Simulation summary

Within r2SCAN meta-GGA, La2PtSn2 (space group C2/m) is found to have an optical absorption per unit volume of a small spherical particle in water between 400 and 700 nm of 15 μm²/μm³ and an optical absorption per unit volume of a small spherical particle in water between 700 and 1350 nm of 5.1 μm²/μm³. tetragonal BiPdMg₂ (space group P4/mmm, No. 123) was studied in r2SCAN meta-GGA, where its intraband plasma frequency equals 7.29 eV, its Fermi-surface rms average of v_F equals 11.1 ×10⁵ m/s, its electrical resistivity times electron MFP equals 11.1 ×10⁻¹⁶ Ω m², its min. plasma freq. equals 6.75 eV, its ω_p,max equals 7.55 eV and its electrical resistivity times electron mean free path (ρ·λ) for transport along the best axis equals 10.7 ×10⁻¹⁶ Ω m². tetragonal ZrHf₃MgCa₃O₁₂ (space group P4₁, No. 76) was studied in r2SCAN meta-GGA, where its calculated bandgap equals 4.96 eV. Within PET-MAD-S 1.6 (machine-learned potential), tetragonal Zr₂GeP₃ (space group P-4m2, No. 115) is found to have a ΔH_f of -1.00 eV/atom. triclinic In₂ZnTe₂S₂ (space group P1, No. 1) was studied in r²SCAN+rVV10, where its ∂E_g/∂p equals 44.4 meV/GPa, its calculated band gap volume deformation potential equals -1.59 eV, its calculated V(∂E_g^dir/∂V) equals -1.59 eV and its B equals 35.9 GPa. trigonal SnSi₅C₆ (space group P31m, No. 157) was studied in DFT (PBEsol), where its cell volume per atom equals 11.1 A^3/atom. Within r2SCAN meta-GGA, YZrIn6 (space group P4/mmm) is found to have a lightness (L*) of 85, a CIE 1976 a* coordinate of -3, a CIE 1976 b* coordinate of 3 and a CIELAB chroma of 4. Within DFT (PBEsol), hexagonal ordered TiP₀.₅Sb₀.₅ (space group P6₃/mmc, No. 194) (uniaxial [11-20] strain of +1%) is found to have a cell volume per atom of 17.5 A^3/atom. Within r2SCAN meta-GGA, a randomly mixed alloy of ZnSi(As₀.₈₉₀₅P₀.₁₀₉₅)₂ (space group I-42d, No. 122) is found to have a mixing energy of 2.6 meV per atom, an interaction parameter Ω of 0.054 eV per shared site, a ρ of 4.58 g/cm³ and an excess volume over the linear Vegard interpolation between end members of 0.0 %. triclinic ordered AuTe₁.₅Se₀.₅ (space group P-1, No. 2) was studied in HSE06 hybrid DFT, where its calculated bandgap equals 0.00 eV. Mo3Te4 (space group R-3) was studied in r2SCAN meta-GGA, where its K_0 equals 37 GPa. tetragonal Ba₂SeH₂ (space group I4/mmm, No. 139) was studied in r2SCAN meta-GGA, where its ΔH_f equals -1.30 eV/atom. Within r²SCAN+U, LuNiO3 (space group P21/c) (at 300 K) is found to have a median mean free path of heat carriers of 48 nm, a median group speed of heat-conducting phonon modes of 2.7 km s⁻¹ and a κ-weighted median phonon relaxation time of 14 ps. Within DFT (PBEsol), hexagonal AlNbTi (space group P6₃/mmc, No. 194) (remark: without LO-TO splitting) is found to have a highest phonon wavenumber at q = 0 (without LO–TO splitting) of 362 cm-1. Within r²SCAN+rVV10 and r²SCAN, monoclinic YKGeS₄ (space group P2₁, No. 4) is found to have a stiffness matrix element C44 of 9.9 GPa, a stiffness matrix element C55 of 15.0 GPa, a stiffness matrix element C66 of 17.9 GPa, a stiffness matrix element C15 of -9.5 GPa, a stiffness matrix element C25 of 0.0 GPa and a stiffness matrix element C35 of 0.6 GPa. NiAs-type PtSb (space group P6₃/mmc, No. 194) was studied in r2SCAN meta-GGA, where its superconducting T_c for a Coulomb pseudopotential of 0.10 equals 2.6 K and its superconducting T_c for a Coulomb pseudopotential of 0.16 equals 1.3 K. monoclinic Ag₅F₃Br₂ (space group C2/m, No. 12) was studied in DFT (PBEsol), where its ΔH_f equals -0.69 eV/atom. Within r2SCAN meta-GGA, monoclinic ScAgSi₂O₆ (space group C2/c, No. 15) is found to have a stiffness matrix element C44 of 46.0 GPa, a stiffness matrix element C55 of 44.6 GPa, a stiffness matrix element C66 of 78.1 GPa, a stiffness matrix element C15 of 14.5 GPa, a stiffness matrix element C25 of 13.3 GPa and a stiffness matrix element C35 of 13.1 GPa. Within r²SCAN+U, CoCaSi₂O₆ pyroxene is found to have a F_vib(50 K) of 86 meV per atom, a F_vib(100 K) of 85 meV per atom, a F_vib(200 K) of 78 meV per atom, a F_vib(298 K) of 65 meV per atom, a F_vib(600 K) of -6 meV per atom and a F_vib(1000 K) of -154 meV per atom. Within r2SCAN meta-GGA, tetragonal Pb₂Ru₂Sr (space group I4/mmm, No. 139) (fixed SrRu₂Ge₂ cell) is found to have an electronic density of states near the Fermi level (within about 0.2 eV) of 0.515 states/eV per atom. tetragonal AlCu₄Ca₂Si₃ (space group P-4m2, No. 115) was studied in r2SCAN meta-GGA, where its Ca 3d PDOS at E_F (states/eV/Ca atom) equals 0.33, its Cu 3d PDOS at E_F (states/eV/Cu atom) equals 0.13, its Al 3p PDOS at E_F (states/eV/Al atom) equals 0.35 and its Si 3p PDOS at E_F (states/eV/Si atom) equals 0.50. a Cmcm Zr₃AlN(001)/Imma Zn₂SnO₄(010) [spinel (110)] stack was studied in r²SCAN+rVV10 (remark: this method failed a lab check: work of separation), where its W_sep equals 4.32 J m-2. Within HSE06 hybrid DFT, tetragonal ULi₄O₅ (space group I4/m, No. 87) (+0.75% biaxial strain parallel to (001)) is found to have a cell volume per atom of 10.0 A^3/atom. Within r2SCAN meta-GGA, hexagonal CuPd₂Mg₃Y₃ (space group P-62m, No. 189) is found to have an abs(C_Q) for Cu of 2.28 MHz and a maximum copper nuclear quadrupole resonance (NQR) frequency of 1.14 MHz. Within r2SCAN meta-GGA, Ba2Au6SiBi (space group R-3m) is found to have a Ba 5d PDOS at E_F (states/eV/Ba atom) of 0.31, an Au 5d PDOS at E_F (states/eV/Au atom) of 0.046, a Si 3p PDOS at E_F (states/eV/Si atom) of 0.30, a Bi 6s PDOS at E_F (states/eV/Bi atom) of 0.026 and a Bi 6p PDOS at E_F (states/eV/Bi atom) of 0.30. Within PBE+U, orthorhombic V₄KO₁₀ (space group Cmcm, No. 63) is found to have a lattice parameter a of 3.662 Å, a cell parameter along the b axis of 11.560 Å and a lattice parameter c of 19.906 Å. As measured, V4KO10 (Cmcm) has a = 3.678, b = 11.612, c = 18.633 Å (diffraction, on the paper's own axes). Within HSE06 hybrid DFT, Si replacing vanadium (Si_V) in monoclinic V₂Sr₂O₇ (space group C2/m, No. 12) is found to have a (0/−1) level relative to the valence band maximum of 1.65 eV and a (0/−1) level's depth below the conduction band minimum of 3.24 eV. Within r²SCAN+rVV10, K8As2O (space group P-1) is found to have a ΔH_f of -0.60 eV/atom. Within r2SCAN meta-GGA, the orthorhombic BiMgNa(0 0 1) surface (space group Pbca, No. 61) is found to have a specific surface energy of 0.36 J m-2. Within SCAN0, tetragonal ordered In₀.₅Ga₀.₅P (space group P-42₁m, No. 113) (superlattice, 2/2 stacking) is found to have a calculated bandgap of 2.77 eV. As measured, In0.5Ga0.5P (alloy, F-43m) has a band gap of 1.9 eV (295 K). Within r2SCAN meta-GGA, monoclinic Mo₂PaO₈ (space group Cm, No. 8) is found to have a net spin moment of 0.09 μ_B/atom. Within r²SCAN+U, monoclinic NiZn₂F₆ (space group C2/m, No. 12) is found to have a stiffness matrix element C11 of 109 GPa, a stiffness matrix element C12 of 67.2 GPa, a stiffness matrix element C13 of 66.6 GPa, a stiffness matrix element C22 of 156 GPa, a stiffness matrix element C23 of 56.2 GPa and a stiffness matrix element C33 of 119 GPa.